With DFT-r2SCAN, we obtain for rhombohedral YOF (R-3m) (temperature: 300, grain: 20) a lattice thermal conductivity along c at 300 K by the Boltzmann equation in r2SCAN of 5.86 W/(m K).

Calculations on rhombohedral AsGe2Si (R-3m) (temperature: 300) with r2SCAN+D4 yield a lattice thermal conductivity along c at 300 K by the Boltzmann equation in r2SCAN of 4.42 W/(m K).

Calculations on trigonal IrSe3Si (P-31m) (temperature: 300) with r2SCAN+rVV10 yield a lattice thermal conductivity along c at 300 K by the Boltzmann equation in r2SCAN of 1.54 W/(m K).

Calculations on CdGeTeO6 (P312) (temperature: 300) with DFT-r2SCAN yield a lattice thermal conductivity along c at 300 K by the Boltzmann equation in r2SCAN of 5.90 W/(m K).

Calculations on orthorhombic Al2Sb6Sr5 (Pbam) (temperature: 300) with r2SCAN+rVV10 yield a lattice thermal conductivity along c at 300 K by the Boltzmann equation in r2SCAN of 2.54 W/(m K). In the lab, Al2Sb6Sr5 (Pnma) shows a thermal conductivity of 0.882 W/(m K) (polycrystal, 317 K, less the electrons' part).

With DFT-r2SCAN, we obtain for norbergite-type Al3BO6 (temperature: 300, grain: 20) a lattice thermal conductivity along c at 300 K by the Boltzmann equation in r2SCAN of 14.30 W/(m K).

Calculations on ZrCuSiAs-type AsLaOZn (temperature: 300) with DFT-r2SCAN yield a lattice thermal conductivity along c at 300 K by the Boltzmann equation in r2SCAN of 3.06 W/(m K).

With DFT-r2SCAN, we obtain for tetragonal AgCu2Se4V (P-42m) (temperature: 300) a lattice thermal conductivity along c at 300 K by the Boltzmann equation in r2SCAN of 2.62 W/(m K).

Calculations on orthorhombic SnTe3Zr (Fddd) (temperature: 300) with DFT-r2SCAN yield a lattice thermal conductivity along c at 300 K by the Boltzmann equation in r2SCAN of 0.93 W/(m K).

Calculations on monoclinic Cu2GeMgO4 (C2/m) (temperature: 300) with DFT-r2SCAN yield a lattice thermal conductivity along c at 300 K by the Boltzmann equation in r2SCAN of 15.75 W/(m K).

Calculations on rhombohedral MgO3Pt (R3c) (temperature: 300) with DFT-r2SCAN yield a lattice thermal conductivity along c at 300 K by the Boltzmann equation in r2SCAN of 45.52 W/(m K).

Calculations on ZnPt2O5 (Pmn21) (temperature: 300) with DFT-r2SCAN yield a lattice thermal conductivity along c at 300 K by the Boltzmann equation in r2SCAN of 18.43 W/(m K).

Calculations on orthorhombic BeCuGaSe3 (C2221) (temperature: 300) with DFT-r2SCAN yield a lattice thermal conductivity along c at 300 K by the Boltzmann equation in r2SCAN of 10.61 W/(m K).

Calculations on ZnBe2Se3 (P3m1) (temperature: 300, grain: 20) with r2SCAN+rVV10 yield a lattice thermal conductivity along c at 300 K by the Boltzmann equation in r2SCAN of 16.92 W/(m K).